r2SCAN predicts that SrNi$_{2}$Pt$_{3}$ in P6/mmm, hexagonal has an AFM ordering temperature (T$_{N}$) of 94 K and a width of the magnon spectrum of 124 meV.
r2SCAN+U predicts that CaCoF$_{4}$ in Cmmm, orthorhombic has an AFM ordering temperature (T$_{N}$) of 2.1 K, a magnetic transition temperature (MFA) of 8.3 K and a paramagnetic Curie–Weiss temperature of -9.1 K.
r2SCAN+U+rVV10 predicts that CsRb$_{2}$MnBr$_{5}$ in I4/mcm, tetragonal has an AFM ordering temperature (T$_{N}$) of 1.0 K, a magnetic transition temperature (MFA) of 1.6 K, a paramagnetic Curie–Weiss temperature of -1.6 K, a width of the magnon spectrum of 0.16 meV, a maximum magnon velocity v$_{max}$ of 0.15 km/s and a lowest magnon velocity of 0.07 km/s.
r2SCAN gives Cs2Mn2Cl7 in Cmmm an AFM ordering temperature (T$_{N}$) of 194 K, a magnetic transition temperature (MFA) of 494 K, a width of the magnon spectrum of 102 meV, a maximum magnon velocity v$_{max}$ of 17 km/s and a lowest magnon velocity of 4.6 km/s.
r2SCAN+U predicts that Na$_{2}$CdCoO$_{4}$ in I$\bar{4}$, tetragonal has an AFM ordering temperature (T$_{N}$) of 32 K, a magnetic transition temperature (MFA) of 75 K, a paramagnetic Curie–Weiss temperature of -92 K, a width of the magnon spectrum of 14 meV and a maximum magnon velocity v$_{max}$ of 8.0 km/s.
r2SCAN predicts that RuP$_{2}$O$_{7}$ in P$\bar{1}$, triclinic has an AFM ordering temperature (T$_{N}$) of 35 K, a magnetic transition temperature (MFA) of 54 K, a paramagnetic Curie–Weiss temperature of -55 K, a width of the magnon spectrum of 16 meV, a maximum magnon velocity v$_{max}$ of 7.8 km/s and a lowest magnon velocity of 2.8 km/s.
r2SCAN+rVV10 gives In$_{2}$NbCl$_{6}$ in P2$_{1}$/c, monoclinic an AFM ordering temperature (T$_{N}$) of 9.8 K, a magnetic transition temperature (MFA) of 18 K, a paramagnetic Curie–Weiss temperature of 14 K, a width of the magnon spectrum of 18 meV and a maximum magnon velocity v$_{max}$ of 2.9 km/s.
r2SCAN gives BaGd$_{2}$O$_{4}$ in Fd$\bar{3}$m, cubic an AFM ordering temperature (T$_{N}$) of 0.54 K, a magnetic transition temperature (MFA) of 8.4 K, a paramagnetic Curie–Weiss temperature of -24 K and a width of the magnon spectrum of 1.2 meV.
r2SCAN predicts that Rb3MnH5 in I4/mcm has an AFM ordering temperature (T$_{N}$) of 19 K, a magnetic transition temperature (MFA) of 42 K, a paramagnetic Curie–Weiss temperature of -59 K, a width of the magnon spectrum of 4.3 meV, a maximum magnon velocity v$_{max}$ of 2.5 km/s and a lowest magnon velocity of 0.25 km/s.
r2SCAN predicts that Zr2FeRu in P4/mmm has an AFM ordering temperature (T$_{N}$) of 597 K and a magnetic transition temperature (MFA) of 700 K.
r2SCAN predicts that FeZnAl$_{2}$ in P4/mmm, tetragonal has an AFM ordering temperature (T$_{N}$) of 515 K, a magnetic transition temperature (MFA) of 728 K, a paramagnetic Curie–Weiss temperature of -987 K and a width of the magnon spectrum of 468 meV.
r2SCAN+U predicts that ZnFeP$_{2}$O$_{7}$ in P$\bar{1}$, triclinic has an AFM ordering temperature (T$_{N}$) of 6.6 K, a magnetic transition temperature (MFA) of 15 K, a paramagnetic Curie–Weiss temperature of -0.078 K, a width of the magnon spectrum of 2.8 meV, a maximum magnon velocity v$_{max}$ of 0.70 km/s and a lowest magnon velocity of 0.09 km/s.
r2SCAN predicts that BaSrMnS3 in Pnma has an AFM ordering temperature (T$_{N}$) of 35 K, a magnetic transition temperature (MFA) of 227 K, a paramagnetic Curie–Weiss temperature of -270 K and a width of the magnon spectrum of 26 meV.
r2SCAN+U predicts that manganese dihydrogen diphosphate in C2/c has an AFM ordering temperature (T$_{N}$) of 3.6 K, a magnetic transition temperature (MFA) of 5.2 K, a paramagnetic Curie–Weiss temperature of -5.9 K, a width of the magnon spectrum of 0.57 meV, a maximum magnon velocity v$_{max}$ of 0.38 km/s and a lowest magnon velocity of 0.10 km/s.
r2SCAN predicts that HfCoPtZn in F$\bar{4}$3m, cubic has an AFM ordering temperature (T$_{N}$) of 489 K, a magnetic transition temperature (MFA) of 647 K, a width of the magnon spectrum of 488 meV and a maximum magnon velocity v$_{max}$ of 83 km/s.
r2SCAN predicts that ZrFeAs$_{2}$ in P4/nmm, tetragonal has an AFM ordering temperature (T$_{N}$) of 837 K, a magnetic transition temperature (MFA) of 1790 K, a paramagnetic Curie–Weiss temperature of 1790 K and a width of the magnon spectrum of 584 meV.
r2SCAN+U+rVV10 predicts that ordered K$_{0.5}$Na$_{0.5}$FeBr$_{4}$ in P$\bar{3}$, trigonal has an AFM ordering temperature (T$_{N}$) of 2.5 K, a magnetic transition temperature (MFA) of 11 K and a paramagnetic Curie–Weiss temperature of -33 K.
r2SCAN+U+rVV10 gives MnGa$_{2}$I$_{4}$Br$_{4}$ in C2/m, monoclinic an AFM ordering temperature (T$_{N}$) of 1.9 K, a magnetic transition temperature (MFA) of 2.6 K, a paramagnetic Curie–Weiss temperature of -2.3 K, a width of the magnon spectrum of 0.28 meV, a maximum magnon velocity v$_{max}$ of 0.20 km/s and a lowest magnon velocity of 0.15 km/s.
r2SCAN+U predicts that ZnFeO(PO4) in Cc has an AFM ordering temperature (T$_{N}$) of 149 K, a magnetic transition temperature (MFA) of 440 K, a paramagnetic Curie–Weiss temperature of -462 K, a width of the magnon spectrum of 45 meV, a maximum magnon velocity v$_{max}$ of 23 km/s and a lowest magnon velocity of 3.3 km/s.
r2SCAN+U predicts that Co2B2O5 in P-1 has an AFM ordering temperature (T$_{N}$) of 28 K, a magnetic transition temperature (MFA) of 45 K, a paramagnetic Curie–Weiss temperature of 16 K, a width of the magnon spectrum of 12 meV, a maximum magnon velocity v$_{max}$ of 1.5 km/s and a lowest magnon velocity of 0.70 km/s. Experimentally, it has a Néel temperature of 45 K (by magnetisation and heat capacity, on a single crystal).
r2SCAN predicts that thiospinel CoRh$_{2}$S$_{4}$ in Fd$\bar{3}$m, cubic has an AFM ordering temperature (T$_{N}$) of 262 K, a magnetic transition temperature (MFA) of 333 K, a paramagnetic Curie–Weiss temperature of -265 K, a width of the magnon spectrum of 66 meV and a maximum magnon velocity v$_{max}$ of 31 km/s. As measured, it has a Néel temperature of 400 K (spinel) and a Curie-Weiss temperature of -400 K (spinel, Curie-Weiss range 450-800 K).
r2SCAN predicts that BaSr$_{2}$Fe$_{2}$O$_{6}$ in I4/mmm, tetragonal has an AFM ordering temperature (T$_{N}$) of 392 K, a magnetic transition temperature (MFA) of 795 K, a paramagnetic Curie–Weiss temperature of -766 K, a width of the magnon spectrum of 89 meV, a maximum magnon velocity v$_{max}$ of 37 km/s and a lowest magnon velocity of 1.8 km/s.
r2SCAN gives La$_{4}$Co$_{3}$O$_{9}$ in Pnma, orthorhombic an AFM ordering temperature (T$_{N}$) of 187 K, a magnetic transition temperature (MFA) of 324 K, a paramagnetic Curie–Weiss temperature of -241 K, a width of the magnon spectrum of 70 meV and a maximum magnon velocity v$_{max}$ of 18 km/s.
r2SCAN+U predicts that MgFeP$_{2}$O$_{7}$ in P$\bar{1}$, triclinic has an AFM ordering temperature (T$_{N}$) of 2.5 K, a magnetic transition temperature (MFA) of 9.4 K and a paramagnetic Curie–Weiss temperature of -12 K.